{"formula": "CsRbMg2Bi2", "sg": "P4mm", "xc": "DFT (PBEsol)", "mean atomic volume [A^3/atom]": 36.4}
{"formula": "Y3FeTe", "sg": "P21/m", "xc": "r2SCAN+rVV10", "mean atomic volume [A^3/atom]": 26.3}
{"formula": "B2NP", "sg": "Pmn21", "xc": "PET-OMat-S (machine-learned potential)", "mean atomic volume [A^3/atom]": 8.7}
{"formula": "AcLuTe3", "sg": "Cmcm", "xc": "OFR2", "mean atomic volume [A^3/atom]": 33.3}
{"formula": "Ti2Rh4SiGe", "sg": "Cmmm", "xc": "WC", "mean atomic volume [A^3/atom]": 13.8}
{"formula": "Ga3Al2P4Sb", "sg": "R3m", "xc": "GFN1-xTB (tight binding)", "mean atomic volume [A^3/atom]": 23.1}
{"formula": "In4Ga2AlAsSb6", "sg": "Cm", "xc": "DFT (r2SCAN)", "mean atomic volume [A^3/atom]": 31.4}
{"formula": "C8H6S2", "sg": "P21/c", "xc": "HSE06+D3", "mean atomic volume [A^3/atom]": 12.0, "expt.": "volume = 11.00 Å³/atom (100 K, diffraction)"}
{"formula": "CaCoSi2O6 pyroxene", "xc": "r2SCAN+U", "mean atomic volume [A^3/atom]": 11.1, "expt.": "volume = 11.09 Å³/atom (diffraction)"}
{"formula": "VTe2", "sg": "Pa-3", "xc": "DFT-LDA", "mean atomic volume [A^3/atom]": 23.6, "expt.": "VTe2 (C2/m): volume = 24.47 Å³/atom (diffraction)"}
{"formula": "Y2HfZn6", "sg": "P6/mmm", "xc": "DFT (r2SCAN)", "mean atomic volume [A^3/atom]": 18.6}
{"formula": "CoPt4Cu3", "sg": "I4/mmm", "xc": "SOGGA", "mean atomic volume [A^3/atom]": 13.1}
{"formula": "In6P3SbAs2", "sg": "Cm", "xc": "r2SCAN+D3(BJ)-ATM", "mean atomic volume [A^3/atom]": 27.8}
{"formula": "MoNi4Pt3", "sg": "Immm", "xc": "DFT (r2SCAN)", "mean atomic volume [A^3/atom]": 13.1}
{"formula": "ilmenite-type MgSnO3", "xc": "DFT (PBEsol)", "mean atomic volume [A^3/atom]": 11.3}
{"formula": "LiBa15Sn8Te24", "sg": "P1", "xc": "HSEsol", "mean atomic volume [A^3/atom]": 39.5}
{"formula": "Nb8AsP7", "sg": "Cmm2", "xc": "DFT (r2SCAN)", "mean atomic volume [A^3/atom]": 16.2}
{"formula": "SrPb2Bi", "sg": "P4/mmm", "case": "-1.6% biaxial strain in the (110) plane", "xc": "DFT (r2SCAN)", "mean atomic volume [A^3/atom]": 31.3}
{"formula": "Cd2SnGeN4", "sg": "I-4", "xc": "PET-MAD-S 1.6 (machine-learned potential)", "mean atomic volume [A^3/atom]": 14.3}
{"formula": "AgMg2GaS4", "sg": "Pmn21", "xc": "DFT (r2SCAN)", "mean atomic volume [A^3/atom]": 22.1}
{"formula": "Mg4Zn7", "sg": "C2/m", "xc": "DFT (r2SCAN)", "mean atomic volume [A^3/atom]": 16.3, "expt.": "volume = 17.24 Å³/atom (diffraction)"}
{"formula": "Pb8S3SeTe4", "sg": "R-3m", "xc": "PET-OMat-S (machine-learned potential)", "mean atomic volume [A^3/atom]": 31.5}
{"formula": "W2Rh4CuNi", "sg": "P4/mmm", "case": "1 + 1 superlattice", "xc": "DFT (r2SCAN)", "mean atomic volume [A^3/atom]": 13.6}
{"formula": "TaNb2Sn3Se6", "sg": "P-62m", "xc": "DFT (r2SCAN)", "mean atomic volume [A^3/atom]": 23.7}